Simulation summary

Crystal & Symmetry & Case & Functional & Remark & Result & expt. \\
\hline
WO$_3$ & Amm2 & - & r²SCAN & - & formation energy -2.3 eV/atom & WO3 (monoclinic, P21/c): formation enthalpy = -842.7 kJ/mol (298 K) \\
B$_7$Se$_2$ & C2/m & - & a learned potential, which relaxed it where DFT didn't & - & volume, as a learned potential alone relaxes it 11.38 Å³ per atom; formation energy, as a learned potential alone relaxes it -0.123 eV per atom; energy above rivals, as a learned potential alone relaxes it 17 meV per atom & - \\
fluorite-type LuH2 & Fm-3m & - & GGA-PBEsol & - & density of states within about 0.2 eV of the Fermi level 0.191 states/eV per atom; mean Fermi velocity 7.204 10⁵ m/s; shear modulus (Hill average) 65.25 GPa; Young's modulus (Hill average) 160.3 GPa; elastic constant C11 160.2 GPa; elastic constant C12 67.24 GPa & - \\
TiNb2N3 & P-6m2 & - & MACE-MPA-0 (machine-learned potential) & - & lowest optical phonon at the zone centre (negative if imaginary) 139.9 cm⁻¹ & - \\
Tl$_2$V$_3$La$_3$C$_2$ & P$\bar{4}$m2 & - & GGA-PBE & doubtful & largest spin moment on one atom 2.187 μB & - \\
Zr$_5$Ca$_2$O$_{12}$ & P$\bar{1}$ & - & r²SCAN & - & formation energy -3.6 eV/atom & - \\
Ti$_3$Ac$_2$O$_9$ & P4/mmm & - & r²SCAN & - & mass that the first step takes up as Si 2.7 % & - \\
MoTiP$_4$ & Cm & - & r²SCAN & - & formation energy -0.7 eV/atom & - \\
Zn$_2$Cu$_2$Eu$_3$P$_4$ & P$\bar{3}$m1 & - & r²SCAN & - & density 6.49 g/cm³; energy above competing phases 0 meV/atom; cohesive energy 3.76 eV/atom; states at Fermi level 0.26 per eV per atom & - \\
CuNi$_3$LaSrP$_4$ & Pmm2 & - & r²SCAN & - & density 6.25 g/cm³; energy above competing phases 45 meV/atom; cohesive energy 4.60 eV/atom; states at Fermi level 0.34 per eV per atom & - \\
InP & - & biaxially strained by -0.75% in the (001) plane & GW (G₀W₀@LDA) & - & theoretical band gap 1.2 eV & unstrained InP (zincblende, F-43m): band gap = 1.34 eV (300 K) \\
(100)-oriented ordered RhSn$_{0.5}$Ge$_{0.5}$ surface & P2$_1$/c & - & RPBE & - & adsorption energy of H by RPBE -0.16 eV; adsorption energy of CH3 by RPBE 0.61 eV; adsorption energy of H less that of CH3 by RPBE -0.78 eV & - \\
AgAl2AsSe2 & I-4m2 & - & r²SCAN+rVV10 & - & volume 24 Å³/atom & - \\
rock-salt TiN & Fm-3m & -1.2% uniaxial strain along [110] & GGA-PBE & - & volume 10 Å³/atom & unstrained TiN (Fm-3m): volume = 9.49 Å³/atom (diffraction) \\
ErSCl & Pmmn & - & GGA-PBE & - & volume 30 Å³/atom & - \\
InAg$_4$Gd & F$\bar{4}$3m & - & PBEsol, harmonic & - & lowest optical phonon at Γ (negative if imaginary) by PBEsol 36 cm⁻¹; highest phonon at Γ without the LO shift by PBEsol 249 cm⁻¹; lowest phonon among the waves that double the cell (negative if imaginary) by PBEsol 35 cm⁻¹; most imaginary phonon (negative, or 0 if there is none) by PBEsol 0 cm⁻¹; top of the phonon spectrum by PBEsol 249 cm⁻¹; mean phonon frequency by PBEsol 105 cm⁻¹ & - \\
CdSrSiS$_4$ & Ama2 & - & r²SCAN+U, scaled to measurement & - & energy of Mn²⁺'s emission from r2SCAN+U 1.91 eV & - \\
Mg$_5$BaSb$_4$ & P3m1 & - & HSEsol & - & formation energy -0.6 eV/atom & - \\
CuAu2RhO4 & R-3m & - & r²SCAN & - & net magnetic moment 0.0 μB/atom & - \\
Si: silicon with 2 Sb added and 1 Si removed, in charge state +1, structure c4d7b1 & - & - & PBEsol & - & energy from the start 0.34 eV & - \\
monoclinic InSe & - & isolated sheet, 1-layer & PBE+D3(BJ) & - & cleavage energy 0.5 J/m2 & - \\
Ti$_3$N$_2$H & R3m & - & r²SCAN & - & volume 10 Å³/atom & - \\
CrFeS$_2$ & P$\bar{3}$m1 & - & r²SCAN & - & largest atomic moment 3.18 μB; magnetisation 0.00 T; size of the spin polarisation at Fermi level 100 %; lead of parallel spins over the best other order -184 meV per magnetic atom & - \\
Hf5Ti2C & P-3m1 & - & r²SCAN & - & net magnetic moment 0.0 μB/atom & - \\